First-principles data

DFT-PBEsol gives RhIn2 in Fm-3m a lowest ω_opt(Γ) (< 0 if imaginary) of 145.2 cm-1, a mean coefficient of linear thermal expansion at T = 300 K of 11.05 ppm/K, a heat-capacity-weighted average of the mode Grüneisen parameters at 300 K of 1.835, a C_P(T = 300 K) of 74.82 J/(mol K) and a 298.15 K entropy of 121.20 J/(mol K).

PET-OMAD-S (machine-learned potential) predicts that rhodium boride (RhB) in P63/mmc has a lowest ω_opt(Γ) (< 0 if imaginary) of 201.1 cm-1, a mean coefficient of linear thermal expansion at T = 300 K of 6.217 ppm/K, a heat-capacity-weighted average of the mode Grüneisen parameters at 300 K of 1.616, a C_P(T = 300 K) of 40.02 J/(mol K) and a 298.15 K entropy of 40.24 J/(mol K).

In experiments on Cu3Al (phase not stated), the heat capacity is 96.4 J/(mol K) (298 K). DFT-PBEsol gives β1-Cu3Al in Fm-3m a lowest ω_opt(Γ) (< 0 if imaginary) of 161.6 cm-1, a mean coefficient of linear thermal expansion at T = 300 K of 16.55 ppm/K, a heat-capacity-weighted average of the mode Grüneisen parameters at 300 K of 2.376, a C_P(T = 300 K) of 96.60 J/(mol K) and a 298.15 K entropy of 131.68 J/(mol K).

DFT-r2SCAN predicts that silver scandium sulfide (AgScS2) in P3m1 has a lowest ω_opt(Γ) (< 0 if imaginary) of 46.10 cm-1, a mean coefficient of linear thermal expansion at T = 300 K of 12.16 ppm/K, a linear thermal expansion coefficient perpendicular to the c axis at 300 K of 0.366 ppm/K, a linear thermal expansion coefficient parallel to the c axis at 300 K of 35.74 ppm/K, a heat-capacity-weighted average of the mode Grüneisen parameters at 300 K of 1.482 and a 298.15 K entropy of 143.64 J/(mol K).

DFT-r2SCAN gives ZrNbCN in P4/mmm a lowest ω_opt(Γ) (< 0 if imaginary) of 196.0 cm-1, a mean coefficient of linear thermal expansion at T = 300 K of 6.412 ppm/K, a linear thermal expansion coefficient perpendicular to the c axis at 300 K of 6.098 ppm/K, a linear thermal expansion coefficient parallel to the c axis at 300 K of 7.040 ppm/K, a heat-capacity-weighted average of the mode Grüneisen parameters at 300 K of 1.950 and a C_P(T = 300 K) of 79.00 J/(mol K).

DFT-r2SCAN predicts that HgCd2S2Se in I-4m2 has a lowest ω_opt(Γ) (< 0 if imaginary) of 30.42 cm-1, a mean coefficient of linear thermal expansion at T = 300 K of 3.990 ppm/K, a heat-capacity-weighted average of the mode Grüneisen parameters at 300 K of 0.467, a C_P(T = 300 K) of 141.84 J/(mol K) and a 298.15 K entropy of 248.28 J/(mol K).

PET-OMAD-S (machine-learned potential) predicts that La2SbAs in R-3m has a lowest ω_opt(Γ) (< 0 if imaginary) of 97.88 cm-1, a mean coefficient of linear thermal expansion at T = 300 K of 17.64 ppm/K, a heat-capacity-weighted average of the mode Grüneisen parameters at 300 K of 2.625, a C_P(T = 300 K) of 101.76 J/(mol K) and a 298.15 K entropy of 178.20 J/(mol K).

DFT-PBEsol gives intermetallic CaAu2In in Fm-3m a lowest ω_opt(Γ) (< 0 if imaginary) of 57.05 cm-1, a mean coefficient of linear thermal expansion at T = 300 K of 24.60 ppm/K, a heat-capacity-weighted average of the mode Grüneisen parameters at 300 K of 2.878, a C_P(T = 300 K) of 104.60 J/(mol K) and a 298.15 K entropy of 203.64 J/(mol K).

PET-OMAD-S (machine-learned potential) gives L12 NbZn3 in Pm-3m a lowest ω_opt(Γ) (< 0 if imaginary) of 134.5 cm-1, a mean coefficient of linear thermal expansion at T = 300 K of 14.00 ppm/K, a heat-capacity-weighted average of the mode Grüneisen parameters at 300 K of 2.087, a C_P(T = 300 K) of 97.08 J/(mol K) and a 298.15 K entropy of 133.64 J/(mol K).

DFT-PBEsol predicts that InAl2P2Sb in Cm has a lowest ω_opt(Γ) (< 0 if imaginary) of 64.43 cm-1, a mean coefficient of linear thermal expansion at T = 300 K of 3.319 ppm/K, a heat-capacity-weighted average of the mode Grüneisen parameters at 300 K of 0.454, a C_P(T = 300 K) of 132.48 J/(mol K) and a 298.15 K entropy of 176.04 J/(mol K).

DFT-PBEsol gives defect zincblende Si3P4 a lowest ω_opt(Γ) (< 0 if imaginary) of 142.6 cm-1, a mean coefficient of linear thermal expansion at T = 300 K of 3.950 ppm/K, a heat-capacity-weighted average of the mode Grüneisen parameters at 300 K of 0.472, a C_P(T = 300 K) of 143.78 J/(mol K) and a 298.15 K entropy of 147.77 J/(mol K).

In the lab, Au (Fm-3m) shows a Grüneisen parameter of 2.97. In the lab, Au (fcc, Fm-3m) shows a heat capacity of 25.5 J/(mol K) (273 to 373 K) and a standard entropy of 11.32 cal/(mol K). In the lab, Au (phase not stated) shows a linear thermal expansion coefficient of 14.2 10⁻⁶/K (mean, mostly over 0-100 C). DFT-PBEsol gives Au in R-3m a lowest ω_opt(Γ) (< 0 if imaginary) of 35.42 cm-1, a mean coefficient of linear thermal expansion at T = 300 K of 14.72 ppm/K, a heat-capacity-weighted average of the mode Grüneisen parameters at 300 K of 3.180, a C_P(T = 300 K) of 25.78 J/(mol K) and a 298.15 K entropy of 48.10 J/(mol K).

DFT-PBEsol gives intermetallic Ta3Rh in Pm-3n a lowest ω_opt(Γ) (< 0 if imaginary) of 88.14 cm-1, a mean coefficient of linear thermal expansion at T = 300 K of 5.555 ppm/K, a heat-capacity-weighted average of the mode Grüneisen parameters at 300 K of 1.673, a C_P(T = 300 K) of 98.12 J/(mol K) and a 298.15 K entropy of 146.16 J/(mol K).

DFT-PBEsol gives bismuth indium telluride (BiInTe2) in R-3m a lowest ω_opt(Γ) (< 0 if imaginary) of 56.23 cm-1, a mean coefficient of linear thermal expansion at T = 300 K of 18.10 ppm/K, a heat-capacity-weighted average of the mode Grüneisen parameters at 300 K of 1.615, a C_P(T = 300 K) of 101.20 J/(mol K) and a 298.15 K entropy of 209.12 J/(mol K).

DFT-r2SCAN gives scandium niobium oxide (ScNbO4) in C2/m a lowest ω_opt(Γ) (< 0 if imaginary) of 82.38 cm-1, a mean coefficient of linear thermal expansion at T = 300 K of 2.393 ppm/K, a heat-capacity-weighted average of the mode Grüneisen parameters at 300 K of 0.526, a C_P(T = 300 K) of 112.50 J/(mol K) and a 298.15 K entropy of 108.48 J/(mol K).

DFT-r2SCAN predicts that Be2AsN3 in Cmc21 has a lowest ω_opt(Γ) (< 0 if imaginary) of 220.2 cm-1, a mean coefficient of linear thermal expansion at T = 300 K of 4.227 ppm/K, a heat-capacity-weighted average of the mode Grüneisen parameters at 300 K of 0.964, a C_P(T = 300 K) of 83.34 J/(mol K) and a 298.15 K entropy of 51.738 J/(mol K).

Experiment gives Cu2ZnSnS4 (I-4) a heat capacity of 190 J/(mol K) (polycrystal, 295 K, relaxation calorimetry). DFT-PBEsol gives copper zinc tin sulfide (Cu2ZnSnS4) in I-42m a lowest ω_opt(Γ) (< 0 if imaginary) of 70.04 cm-1, a mean coefficient of linear thermal expansion at T = 300 K of 7.898 ppm/K, a heat-capacity-weighted average of the mode Grüneisen parameters at 300 K of 0.985, a C_P(T = 300 K) of 183.12 J/(mol K) and a 298.15 K entropy of 252.88 J/(mol K).

DFT-r2SCAN gives intermetallic BaCa2Bi2 in P-3m1 a lowest ω_opt(Γ) (< 0 if imaginary) of 54.55 cm-1, a mean coefficient of linear thermal expansion at T = 300 K of 13.46 ppm/K, a linear thermal expansion coefficient perpendicular to the c axis at 300 K of 12.18 ppm/K, a linear thermal expansion coefficient parallel to the c axis at 300 K of 16.03 ppm/K, a heat-capacity-weighted average of the mode Grüneisen parameters at 300 K of 1.175 and a C_P(T = 300 K) of 123.35 J/(mol K).

DFT-PBEsol gives InGaAl3As5 in Imm2 a lowest ω_opt(Γ) (< 0 if imaginary) of 51.35 cm-1, a mean coefficient of linear thermal expansion at T = 300 K of 3.802 ppm/K, a heat-capacity-weighted average of the mode Grüneisen parameters at 300 K of 0.492, a C_P(T = 300 K) of 227.1 J/(mol K) and a 298.15 K entropy of 318.4 J/(mol K).

When ZrN (B1, Fm-3m) is measured, the heat capacity is 40.4 J/(mol K) (298 K). When ZrN (Fm-3m) is measured, the linear thermal expansion coefficient is 7.2 10⁻⁶/K (mean) and the linear thermal expansion coefficient is 7.03 10⁻⁶/K (ceramic, mean up to this temperature). When ZrN (fcc, Fm-3m) is measured, the linear thermal expansion coefficient is 7.24 10⁻⁶/K. DFT-r2SCAN predicts that zirconium nitride (ZrN) in P63/mmc has a lowest ω_opt(Γ) (< 0 if imaginary) of 175.5 cm-1, a mean coefficient of linear thermal expansion at T = 300 K of 6.067 ppm/K, a linear thermal expansion coefficient perpendicular to the c axis at 300 K of 5.586 ppm/K, a linear thermal expansion coefficient parallel to the c axis at 300 K of 7.031 ppm/K, a heat-capacity-weighted average of the mode Grüneisen parameters at 300 K of 1.758 and a C_P(T = 300 K) of 39.38 J/(mol K).

PET-OMAD-S (machine-learned potential) gives Ca2MgPAs in Cmc21 a lowest ω_opt(Γ) (< 0 if imaginary) of 95.22 cm-1, a mean coefficient of linear thermal expansion at T = 300 K of 12.74 ppm/K, a heat-capacity-weighted average of the mode Grüneisen parameters at 300 K of 1.099, a C_P(T = 300 K) of 117.00 J/(mol K) and a 298.15 K entropy of 153.00 J/(mol K).

Experiment gives BaTiO3 (P4mm) a linear thermal expansion coefficient of 10.2 10⁻⁶/K (ceramic, 296 K) and a linear thermal expansion coefficient of 6.2 10⁻⁶/K (single crystal, along c, 277 to 293 K). Experiment gives BaTiO3 (tetragonal perovskite, P4mm) a Grüneisen parameter of 1 (293 K). Experiment gives BaTiO3 (tetragonal, P4mm) a linear thermal expansion coefficient of 15.7 10⁻⁶/K (single crystal, in the basal plane, 293 K) and a heat capacity of 102 J/(mol K). PET-OMAD-S (machine-learned potential) gives rhombohedral BaTiO3 a lowest ω_opt(Γ) (< 0 if imaginary) of 163.9 cm-1, a mean coefficient of linear thermal expansion at T = 300 K of 8.074 ppm/K, a linear thermal expansion coefficient perpendicular to the c axis at 300 K of 9.664 ppm/K, a linear thermal expansion coefficient parallel to the c axis at 300 K of 4.896 ppm/K, a heat-capacity-weighted average of the mode Grüneisen parameters at 300 K of 1.044 and a C_P(T = 300 K) of 102.50 J/(mol K).

PET-OMAD-S (machine-learned potential) gives intermetallic Ti2In in P63/mmc a lowest ω_opt(Γ) (< 0 if imaginary) of 48.90 cm-1, a mean coefficient of linear thermal expansion at T = 300 K of 9.261 ppm/K, a linear thermal expansion coefficient perpendicular to the c axis at 300 K of 9.158 ppm/K, a linear thermal expansion coefficient parallel to the c axis at 300 K of 9.466 ppm/K, a heat-capacity-weighted average of the mode Grüneisen parameters at 300 K of 1.342 and a C_P(T = 300 K) of 71.10 J/(mol K).

PET-OMAD-S (machine-learned potential) predicts that bismuth indium selenide (BiInSe2) in R-3m has a lowest ω_opt(Γ) (< 0 if imaginary) of 58.77 cm-1, a mean coefficient of linear thermal expansion at T = 300 K of 18.77 ppm/K, a heat-capacity-weighted average of the mode Grüneisen parameters at 300 K of 1.550, a C_P(T = 300 K) of 100.72 J/(mol K) and a 298.15 K entropy of 196.64 J/(mol K).

DFT-PBEsol gives Ga2AlBN4 in P-42m a lowest ω_opt(Γ) (< 0 if imaginary) of 199.7 cm-1, a mean electronic dielectric constant ε_∞ of 5.501, a mean coefficient of linear thermal expansion at T = 300 K of 3.574 ppm/K, a heat-capacity-weighted average of the mode Grüneisen parameters at 300 K of 0.904, a C_P(T = 300 K) of 124.00 J/(mol K) and a 298.15 K entropy of 94.64 J/(mol K).

DFT-r2SCAN gives intermetallic Ca2AuAg in P4/mmm a lowest ω_opt(Γ) (< 0 if imaginary) of 33.30 cm-1, a mean coefficient of linear thermal expansion at T = 300 K of 22.23 ppm/K, a heat-capacity-weighted average of the mode Grüneisen parameters at 300 K of 1.896, a C_P(T = 300 K) of 102.64 J/(mol K) and a 298.15 K entropy of 185.80 J/(mol K).

PET-OMAD-S (machine-learned potential) gives intermetallic Mn3Fe in Pm-3m a lowest ω_opt(Γ) (< 0 if imaginary) of 172.8 cm-1, a mean coefficient of linear thermal expansion at T = 300 K of 10.15 ppm/K, a heat-capacity-weighted average of the mode Grüneisen parameters at 300 K of 2.280, a C_P(T = 300 K) of 93.88 J/(mol K) and a 298.15 K entropy of 109.80 J/(mol K).

DFT-PBEsol gives ZrGe2O6 in P-31m a lowest ω_opt(Γ) (< 0 if imaginary) of 173.3 cm-1, a mean electronic dielectric constant ε_∞ of 4.675, a mean coefficient of linear thermal expansion at T = 300 K of 4.762 ppm/K, a heat-capacity-weighted average of the mode Grüneisen parameters at 300 K of 1.103, a C_P(T = 300 K) of 164.43 J/(mol K) and a 298.15 K entropy of 140.58 J/(mol K).

PET-OMAD-S (machine-learned potential) predicts that intermetallic RhCu in P4/nmm has a lowest ω_opt(Γ) (< 0 if imaginary) of 130.3 cm-1, a mean coefficient of linear thermal expansion at T = 300 K of 9.294 ppm/K, a heat-capacity-weighted average of the mode Grüneisen parameters at 300 K of 1.894, a C_P(T = 300 K) of 47.64 J/(mol K) and a 298.15 K entropy of 61.84 J/(mol K).

In the lab, SiO2 (P41212) shows a linear thermal expansion coefficient of 12.5 10⁻⁶/K (α-cristobalite, 293 to 373 K), a linear thermal expansion coefficient of 52.7 10⁻⁶/K (low cristobalite, along c, 301 to 491 K) and a heat capacity of 45 J/(mol K) (low cristobalite, 298 K). In the lab, SiO2 (quartz, P3121) shows a Grüneisen parameter of 0.675 (298 K). DFT-PBEsol gives low cristobalite (SiO2) a lowest ω_opt(Γ) (< 0 if imaginary) of 45.45 cm-1, a mean coefficient of linear thermal expansion at T = 300 K of 29.46 ppm/K, a linear thermal expansion coefficient perpendicular to the c axis at 300 K of 21.38 ppm/K, a linear thermal expansion coefficient parallel to the c axis at 300 K of 45.61 ppm/K, a heat-capacity-weighted average of the mode Grüneisen parameters at 300 K of 0.655 and a C_P(T = 300 K) of 46.17 J/(mol K).

DFT-PBEsol predicts that Hf3WC4 in Pm-3m has a lowest ω_opt(Γ) (< 0 if imaginary) of 137.1 cm-1, a mean coefficient of linear thermal expansion at T = 300 K of 6.250 ppm/K, a heat-capacity-weighted average of the mode Grüneisen parameters at 300 K of 1.989, a C_P(T = 300 K) of 152.72 J/(mol K) and a 298.15 K entropy of 164.32 J/(mol K).

In experiments on Al2Cu (I4/mcm), the linear thermal expansion coefficient is 16.1 10⁻⁶/K and the heat capacity is 73.56 J/(mol K) (290 to 373 K, mean over 17-100 C). DFT-PBEsol predicts that theta-Al2Cu in I4/mcm has a lowest ω_opt(Γ) (< 0 if imaginary) of 145.7 cm-1, a mean coefficient of linear thermal expansion at T = 300 K of 14.77 ppm/K, a linear thermal expansion coefficient perpendicular to the c axis at 300 K of 12.12 ppm/K, a linear thermal expansion coefficient parallel to the c axis at 300 K of 20.07 ppm/K, a heat-capacity-weighted average of the mode Grüneisen parameters at 300 K of 1.821 and a C_P(T = 300 K) of 70.92 J/(mol K).